First-principles data

LiGePS (Pca2₁, orthorhombic)
functional: r²SCAN
cell volume per atom: 20.4 Å^3/atom

AlMgBO₄ (I4̄, tetragonal)
functional: r²SCAN
cell volume per atom: 10.1 Å^3/atom
experimental value: AlMgBO4 (Pnma): volume 8.66 Å³/atom (diffraction)

ThSi₂N₄ (I4̄, tetragonal)
functional: r²SCAN
cell volume per atom: 13.1 Å^3/atom

Al₂Cs₂SO₃ (R3̄m, rhombohedral)
functional: PBE
cell volume per atom: 21.0 Å^3/atom

rubidium thallium tungsten oxide RbTlWO₄ (C2/c, monoclinic)
functional: r²SCAN
cell volume per atom: 18.9 Å^3/atom

sodium copper selenide NaCu₄Se₄ (P6₃/mmc, hexagonal)
functional: r²SCAN
cell volume per atom: 19.6 Å^3/atom

Ca2Pt2Zn (Fdd2)
functional: r²SCAN
cell volume per atom: 21.1 Å^3/atom

ordered InSb₀.₅P₀.₅ (P4̄m2, tetragonal)
functional: PBE
cell volume per atom: 30.9 Å^3/atom

beryllium aluminum thorium nitride BeAlThN₃ (Cmcm, orthorhombic)
functional: PBE
cell volume per atom: 10.6 Å^3/atom

TiP2Se2S4 (Fdd2)
functional: r²SCAN+rVV10
cell volume per atom: 26.1 Å^3/atom

RhAl2 (Fm-3m)
functional: PBE
cell volume per atom: 16.9 Å^3/atom

Mo₃Ni intermetallic (Pm3̄m, cubic)
functional: TPSS
cell volume per atom: 14.3 Å^3/atom

α-zirconium, pressure: 2 GPa
functional: PET-OMAD-S (machine-learned potential)
cell volume per atom: 22.0 Å^3/atom
experimental value: Zr (P63/mmc) at ambient pressure: volume 23.28 Å³/atom (diffraction)

Ge3(BO3)N3 (P63/m)
functional: r²SCAN
cell volume per atom: 12.4 Å^3/atom

lithium tantalum oxide Li₅TaO₅ (I4̄, tetragonal)
functional: r²SCANh
cell volume per atom: 8.9 Å^3/atom

ThCBr (P2₁/c, monoclinic)
functional: r²SCAN+rVV10
cell volume per atom: 23.5 Å^3/atom